Simulation summary

Calculations on Bi3SbTe6 in R-3m with r2SCAN+rVV10 yield a theoretical least direct gap of 0.56 eV and a theoretical band gap with spin-orbit coupling of 0.15 eV.
Calculations on defect chalcopyrite HgGa2S4 in I-4 (on the r2SCAN structure) with HISS yield a theoretical least direct gap of 3.12 eV. Measurements on HgGa2S4 (I-4) find a smallest direct gap of 2.84 eV.
With HSE06, we obtain for C5H4ClNO3S in P21/c a theoretical least direct gap of 4.37 eV and a theoretical band gap with spin-orbit coupling of 4.28 eV.
With HSE06, we obtain for C32H16GeI2N8 in P-1 a theoretical least direct gap of 1.40 eV, a theoretical band gap with spin-orbit coupling of 1.40 eV and a theoretical least direct gap with spin-orbit coupling of 1.40 eV.
With r2SCAN+U, we obtain for SrMnO3 in Pm-3m a theoretical least direct gap of 0.83 eV. In experiments on SrMnO3 (4H hexagonal perovskite, P63/mmc), the band gap is 2.5 eV (film, UV-Vis transmission).
With r2SCAN+rVV10, we obtain for CsTlTiSe3 in C2/m a theoretical least direct gap of 1.55 eV and a theoretical band gap with spin-orbit coupling of 1.53 eV.
With PBE0, we obtain for HfO2 in P42/nmc a theoretical least direct gap of 7.17 eV, a theoretical band gap with spin-orbit coupling of 7.09 eV, a density of 10.54 g/cm³ and an energy above competing phases of 49 meV/atom. When HfO2 (phase not stated) is measured, the smallest direct gap is 5.9 eV, the band gap is 5.9 eV and the density is 10 g/cm³.
With HSE06, we obtain for Al2GeS4 in Cccm a theoretical least direct gap of 2.92 eV and a theoretical band gap with spin-orbit coupling of 2.89 eV.
With HSE06, we obtain for KTh2(AsO4)3 in C2/c a theoretical least direct gap of 6.19 eV.
With r2SCAN, we obtain for RbCr2RhO8 in C2/m a theoretical least direct gap of 1.23 eV.
With r2SCAN+rVV10, we obtain for C12H14N2O8S2 in P21/c a theoretical least direct gap of 3.43 eV.
With r2SCAN+rVV10, we obtain for elpasolite Cs2NaTbCl6 (remark: 4f levels left out) a theoretical least direct gap of 5.66 eV.